{"compound": "orthorhombic ZrNiB4", "space_group": "Pbam", "method": "DFT-r2SCAN", "mean interband ε2 from 800 to 2500 nm": 34}
{"compound": "hexagonal KAg5S3", "space_group": "P-62c", "system": "N substituting for S (N_S), site multiplicity 6, Wyckoff letter h, frac. coords 0.45 0.22 0.25", "method": "r2SCAN with HSE06 band edges", "zero phonon line (hole capture at charge -1) [eV]": 0.97, "relaxation energy (hole capture at charge -1) [eV]": 0.39, "mean phonon energy (hole capture at charge -1) [meV]": 18, "lower bound on the Huang Rhys factor (hole capture at charge -1)": 22.0, "classical barrier to nonradiative capture (hole capture at charge -1) [eV]": 0.21, "emission peak if radiative (hole capture at charge -1) [eV]": 0.58}
{"compound": "orthorhombic TaW2B4", "space_group": "Immm", "method": "DFT-r2SCAN", "formation energy [eV per atom]": -0.51}
{"compound": "B2 RuGa", "space_group": "Pm-3m", "method": "DFT-r2SCAN", "calculated band gap [eV]": 0.00}
{"compound": "trigonal Mg12SeS22", "space_group": "P-3", "method": "DFT-HSE06", "volume [Å³ per atom]": 19.2}
{"compound": "orthorhombic TiTaAl", "space_group": "Pnma", "method": "DFT-r2SCAN", "shear modulus [GPa]": 72.4, "Young's modulus [GPa]": 187, "Poisson ratio": 0.29, "density [g/cm³]": 8.43, "hydrostatic bulk modulus [GPa]": 148, "universal anisotropy index": 0.35}
{"compound": "orthorhombic Ba6As3O", "space_group": "Cmc2_1", "method": "DFT-HSE06", "calculated band gap [eV]": 0.00}
{"compound": "monoclinic Ta3Mo8", "space_group": "C2/m", "method": "DFT-r2SCAN", "bulk modulus [GPa]": 256}
{"compound": "trigonal Co2Al2Si(10-10) slab", "space_group": "P-3m1", "system": "Si termination above CoAl", "method": "DFT-r2SCAN", "work function [eV]": 4.53}
{"compound": "monoclinic HfTa5C4", "space_group": "C2/m", "method": "DFT-r2SCAN", "unscreened plasma energy of free electrons [eV]": 3.21, "least unscreened plasma energy over polarisations [eV]": 2.28, "lowest plasmon [eV]": 22.74, "sunlight absorbed by an opaque piece [%]": 47, "daylight through a 10 nm film [%]": 24, "width of hyperbolic range [eV]": 0.00}
{"compound": "ReSeTe", "system": "Sb substituting for Se (Sb_Se) (site 1 of 2) in a sheet, site fraction 1/12", "method": "DFT-r2SCAN", "substitution energy [eV]": 1.54}
{"compound": "rhombohedral ZnNiO2(10-11) slab", "space_group": "R-3m", "system": "a half layer of Zn termination above O", "method": "r2SCAN+U", "surface energy [J/m²]": 1.73}
{"compound": "trigonal ordered Cd0.25Zn0.75S0.625Se0.375", "space_group": "P3m1", "method": "PET-OMat-S (machine-learned potential)", "elastic constant C44 [GPa]": 20.53, "Poisson's ratio (Hill average)": 0.314, "longitudinal speed of sound in a polycrystal [km/s]": 4.468, "transverse speed of sound in a polycrystal [km/s]": 2.325, "elastic Debye temperature [K]": 272.9}
{"compound": "orthorhombic ordered Mg0.25Cd0.75Te", "space_group": "Amm2", "system": "In substituting for Cd (In_Cd), at (0, 0, 0.5) on Wyckoff site 2a, growth optimized to form this defect", "method": "r2SCAN+rVV10 with HSE06 band edges", "remark": "further charges may be stable", "formation energy with Fermi level in mid gap [eV]": 0.05}
{"compound": "orthorhombic Ca4Pd3Au", "space_group": "Pmm2", "method": "DFT-r2SCAN", "shear modulus [GPa]": 23.1, "Young's modulus [GPa]": 60.6, "Poisson ratio": 0.31, "density [g/cm³]": 5.92, "hydrostatic bulk modulus [GPa]": 52.8, "universal anisotropy index": 0.55}
{"compound": "Sc3RhIn2", "space_group": "P4/mmm", "method": "DFT-HSE06", "calculated band gap [eV]": 0.00}
{"compound": "SrSF", "space_group": "Cmce", "system": "holes", "method": "r2SCAN with spin–orbit coupling", "highest power factor over relaxation time (300 K) [×10¹⁰ W/(m K² s)]": 8.8, "highest power factor over relaxation time (600 K) [×10¹⁰ W/(m K² s)]": 17, "highest power factor over relaxation time (900 K) [×10¹⁰ W/(m K² s)]": 25}
{"compound": "orthorhombic LaPdAs", "space_group": "Cmcm", "method": "DFT-PBEsol", "highest zone-centre vibration of the computed cell [cm⁻¹]": 228.7}
{"compound": "NiSiP2", "space_group": "P-4m2", "method": "MACE-MPA-0 (machine-learned potential)", "shear modulus (Hill average) [GPa]": 27.62, "Young's modulus (Hill average) [GPa]": 74.07, "elastic constant C11 [GPa]": 110.1, "elastic constant C12 [GPa]": 39.44, "elastic constant C13 [GPa]": 76.37, "elastic constant C33 [GPa]": 117.8}
{"compound": "monoclinic Sr2CaLaSe4", "space_group": "P2/m", "method": "r2SCAN+rVV10", "volume [Å³ per atom]": 28.5}
{"compound": "tetragonal HfMoIr6", "space_group": "P4/mmm", "method": "DFT-r2SCAN", "interband ε2 (3 eV)": 28, "interband ε2 (5 eV)": 13}
{"compound": "monoclinic Zr2TiPdSi4", "space_group": "Pm", "method": "DFT-PBEsol", "lowest optical phonon at the zone centre (negative if imaginary) [cm⁻¹]": 82.18}
{"compound": "MgGa2Te3Se", "space_group": "P1", "method": "r2SCAN and r2SCAN+rVV10", "largest Pockels coefficient [pm/V]": 6.53, "largest n3r [pm/V]": 134, "largest n3r over the permittivity along the field [pm/V]": 13.2}
{"compound": "MgAl2Se4", "space_group": "R-3m", "method": "r2SCAN+rVV10", "formation energy [eV per atom]": -1.13}
{"compound": "trigonal zirconium tungstate", "space_group": "P-3m1", "method": "GW (G0W0 from r2SCAN)", "calculated band gap [eV]": 5.80, "experimental value": "ZrW2O8 (P213): optical gap 4.0 eV (at an unstated temperature)"}
{"compound": "BaZn2", "space_group": "P6/mmm", "method": "DFT-r2SCAN", "resistivity times mean free path, ρλ (along c) [10⁻¹⁶ Ω m²]": 13.46}
{"compound": "rhombohedral Na3PSe3S", "space_group": "R3c", "method": "DFT-r2SCAN", "electron mass (in the ab plane) [m_e]": 0.59, "electron mass (along c) [m_e]": 0.66}
{"compound": "orthorhombic ordered MgSn0.5Ge0.5N2", "space_group": "Pmn2_1", "method": "PET-OMat-S+D3(BJ) (machine-learned potential)", "lowest optical phonon at the zone centre (negative if imaginary) [cm⁻¹]": 99.65}
{"compound": "tetragonal Ag2Sn", "space_group": "I4/mmm", "method": "DFT-r2SCAN", "unscreened plasma energy of free electrons [eV]": 7.60, "least unscreened plasma energy over polarisations [eV]": 6.23, "lowest plasmon [eV]": 9.73, "plasmonic quality −ε1/ε2 at 633 nm": 0.44, "sunlight absorbed by an opaque piece [%]": 27, "daylight through a 10 nm film [%]": 22}
{"compound": "MnFeCo2", "space_group": "Imm2", "method": "DFT-r2SCAN", "nearest neighbours (Co–Co) [Å]": 2.43, "nearest neighbours (Fe–Co) [Å]": 2.45, "nearest neighbours (Mn–Co) [Å]": 2.47}
{"compound": "tetragonal Ru3Si(100) slab", "space_group": "P4/mmm", "system": "RuSi termination above 2 Ru", "method": "DFT-r2SCAN", "work function [eV]": 4.47}
{"compound": "WO3", "space_group": "P-421m", "system": "-0.75% biaxial strain in the (100) plane", "method": "DFT-r2SCAN", "remark": "doubtful: the cells may differ in a second way, such as a distortion that only some of them made, so their differences needn't come from the stated change", "energy relative to the unstrained cell [meV/atom]": -1.349}